Task: estimate the DFT (PBEsol) result for hcp Zn [#194] (-2.4% biaxial strain in the (0001) plane).
Answer: ρ(300 K) 9.6 micro-ohm cm
Measurements on unstrained Zn (P63/mmc) find a resistivity of 5.75 μΩ cm (273 K, wire).

Task: estimate the DFT (r2SCAN) result for cubic LaH$_2$ (at 5 GPa).
Answer: ρ(300 K) 18.4 micro-ohm cm
Experimentally, LaH2 (Fm-3m) at ambient pressure has a resistivity of 30 μΩ cm (295 K).

Task: estimate the DFT (PBEsol) result for rock-salt ScAs [Fm-3m].
Answer: ρ(300 K) 14.1 micro-ohm cm
In the lab, ScAs (Fm-3m) shows a resistivity of 219 μΩ cm (powder, 300 K, four-lead).

Task: estimate the DFT (PBEsol) result for the gold copper germanide AuCuGe$_2$ [#164].
Answer: ρ(300 K) 16.0 micro-ohm cm

Q: What does DFT (PBEsol) give for merenskyite (PdTe$_2$) (+1.2% biaxial strain in the (0001) plane)?
A: The ρ(300 K) is 18.5 micro-ohm cm.
When unstrained PdTe2 (P-3m1) is measured, the resistivity is 23 μΩ cm (single crystal, 295 K, electrical transport).

Q: What does DFT (PBEsol) give for the lanthanum nickel phosphide LaNi$_2$P$_2$ [#139] (on the lattice of CaNi2P2)?
A: The ρ(300 K) is 16.8 micro-ohm cm.
Measurements on unstrained LaNi2P2 (I4/mmm) find a resistivity of 152 μΩ cm (polycrystal, 300 K, four-probe ac).

Q: What does DFT (PBEsol) give for the hafnium zirconium titanium nitride HfZrTiN$_3$ [#107]?
A: The ρ(300 K) is 24.2 micro-ohm cm.

Task: estimate the DFT (PBEsol) result for the sodium aluminum silicide NaAlSi [#129] (remark: doubtful).
Answer: ρ(300 K) 94.0 micro-ohm cm
Experimentally, it has a resistivity of 19700 μΩ cm (tetragonal anti-PbFCl type, along c, 300 K, electrical transport).

Task: estimate the DFT (r2SCAN) result for hcp Y [P63/mmc] (+1.5% biaxial strain in the (11-20) plane, other dimensions held).
Answer: ρ(300 K) 63.7 micro-ohm cm
Experiment gives unstrained Y (hcp, P63/mmc) a resistivity of 59.6 μΩ cm (298 K).

Q: What does DFT (PBEsol) give for NiB [Cmcm]?
A: The ρ(300 K) is 10.2 micro-ohm cm.
Experimentally, it has a resistivity of 50 μΩ cm (295 K).

Task: estimate the DFT (PBEsol) result for intermetallic NaIn [#227] (+1.2% biaxial strain in the (001) plane) (remark: doubtful).
Answer: ρ(300 K) 25.8 micro-ohm cm

Task: estimate the DFT (PBEsol) result for intermetallic TiAl$_2$Ru$_3$ [#123].
Answer: ρ(300 K) 11.3 micro-ohm cm

Task: estimate the DFT (PBEsol) result for cubic ZrN.
Answer: ρ(300 K) 11.1 micro-ohm cm
Measurements on it find a resistivity of 13.6 μΩ cm (rock-salt, bulk, approximate).

Q: What does DFT (PBEsol) give for B2 WMo [#221]?
A: The ρ(300 K) is 5.8 micro-ohm cm.

Q: What does DFT (r2SCAN) give for intermetallic PdAu$_2$Cd [#123]?
A: The ρ(300 K) is 4.3 micro-ohm cm.

Q: What does DFT (PBEsol) give for intermetallic IrRhAl$_2$ [#123] (2 + 2 superlattice)?
A: The ρ(300 K) is 4.9 micro-ohm cm.